Task: estimate the PBEsol result for GeSi7 in P-4m2.
Answer: lowest optical phonon at the zone centre (negative if imaginary) 101.4 cm⁻¹, mean lattice thermal conductivity at 300 K 53.02 W/(m K), lattice thermal conductivity across the c axis at 300 K 59.84 W/(m K), lattice thermal conductivity along the c axis at 300 K 39.36 W/(m K) and mean lattice thermal conductivity at 300 K with a single isotope of each element 57.76 W/(m K)

Task: estimate the LDA result for AlBP₂ in No. 115 (-2.25% biaxial strain in the (110) plane, other dimensions held).
Answer: lowest optical phonon at the zone centre (negative if imaginary) 175.2 cm⁻¹

Q: What does PET-OMat-S (machine-learned potential) give for CdO in F-43m (-1.5% biaxial strain in the (001) plane)?
A: The lowest optical phonon at the zone centre (negative if imaginary) is 313.2 cm⁻¹.

Q: What does PBEsol give for IrCu in No. 123?
A: The lowest optical phonon at the zone centre (negative if imaginary) is 175.4 cm⁻¹, the resistivity from phonons at 300 K (in the basal plane) is 13.34 μΩ cm, the resistivity from phonons at 300 K (along c) is 17.26 μΩ cm, the electron-phonon coupling constant λ is 0.614 and the electrons' mean free path at 300 K is 3.596 nm.

Q: What does PET-OMAD-S (machine-learned potential) give for L10 TiGa?
A: The lowest optical phonon at the zone centre (negative if imaginary) is 192.9 cm⁻¹.

Task: estimate the LDA result for Mg₃ZnO₄ in No. 221 (+1% biaxial strain in the (001) plane) (remark: doubtful).
Answer: lowest optical phonon at the zone centre (negative if imaginary) 181.8 cm⁻¹

Task: estimate the r²SCAN result for L12 Ni3Ge in Pm-3m (at 8 GPa).
Answer: lowest optical phonon at the zone centre (negative if imaginary) 184.8 cm⁻¹

Q: What does PBEsol give for O3-NaCoO₂ in No. 166?
A: The lowest optical phonon at the zone centre (negative if imaginary) is 197.8 cm⁻¹, the mean lattice thermal conductivity at 300 K is 35.12 W/(m K), the lattice thermal conductivity across the c axis at 300 K is 46.18 W/(m K) and the mean lattice thermal conductivity at 300 K with a single isotope of each element is 35.14 W/(m K).
In experiments on NaCoO2 (R-3m), the thermal conductivity is 37 W/(m K) (in the basal plane, 300 K).

Task: estimate the MACE-MPA-0+D3(BJ) (machine-learned potential) result for Na₃InF₆ in No. 225.
Answer: lowest optical phonon at the zone centre (negative if imaginary) -133.3 cm⁻¹

Task: estimate the PBEsol result for NaSnSi in No. 129.
Answer: lowest optical phonon at the zone centre (negative if imaginary) 60.19 cm⁻¹

Q: What does GFN1-xTB (tight binding) give for Ti₃HfCN₃ in No. 99?
A: The lowest optical phonon at the zone centre (negative if imaginary) is 108.3 cm⁻¹.

Task: estimate the r²SCAN result for Lu in P63/mmc.
Answer: lowest optical phonon at the zone centre (negative if imaginary) 68.81 cm⁻¹, resistivity from phonons at 300 K (in the basal plane) 72.81 μΩ cm, resistivity from phonons at 300 K (along c) 31.73 μΩ cm, electron-phonon coupling constant λ 0.655 and electrons' mean free path at 300 K 2.301 nm
Measurements on it find a resistivity of 76.6 μΩ cm (in the basal plane, 295 K, handbook value), a resistivity of 34.7 μΩ cm (along c, 295 K, handbook value) and an electron–phonon coupling constant of 0.31.